Simulation summary

| formula | space group | case | functional | result | experiment |
|---|---|---|---|---|---|
| BaMo₂O₅(SeO₃)₂ | Cmc2₁, No. 36 | - | an optimally tuned hybrid with spin-orbit coupling | computed bandgap energy 4.78 eV | - |
| BeB₂C₂ | P6₃/mmc, No. 194 | no spin | PBE | ρ 2.31 g/cm3; cohesive energy 6.46 eV/atom; electronic DOS g(EF) 0.02 per eV per atom | - |
| YScAl₂N₄ | R3̄m, No. 166 | - | r2SCAN | computed bandgap energy 0.99 eV | - |
| YCo3H2 | R-3m | - | r2SCAN | ρ 6.89 g/cm3; formation energy ΔEcp relative to the most competing phases 201 meV/atom; cohesive energy 4.03 eV/atom; electronic DOS g(EF) 0.27 per eV per atom | - |
| Cs₂AgP | Cmcm, No. 63 | gap: HSE06, wavelength: 589, thickness: 500 | PBE with independent particles and HSE06's gap, at 589 nm | refractive index at a wavelength of 589 nm 3.20; birefringence Δn at 589 nm 0.725 | - |
| fcc La | - | - | vdW-DF2 | average volume per atom 40.5 Å3/atom | volume = 37.13 Å³/atom (diffraction) |
| CsBrClF | P4mm, No. 99 | - | r2SCAN | net magnetic moment μ 0.00 μB/atom | - |
| Mg2SiO4 | Fd-3m | -0.8% biaxial strain in the (001) plane | PBEsol | lowest zone-center optical phonon frequency (negative if imaginary) 201.3 cm⁻¹; mean κ_lat (T = 300 K) 34.49 W/m-K; κL perpendicular to c at room temperature 35.33 W/m-K; phonon thermal conductivity along the c-axis at room temperature 32.83 W/m-K; isotropic average of the lattice thermal conductivity tensor at room temperature in the absence of isotopic disorder 35.58 W/m-K | unstrained Mg2SiO4 (forsterite, Pnma): thermal conductivity = 5.15 W/(m K) (295 K), thermal conductivity = 3 W/(m K) (ceramic, approximate typical value), thermal conductivity = 5.573 W/(m K) |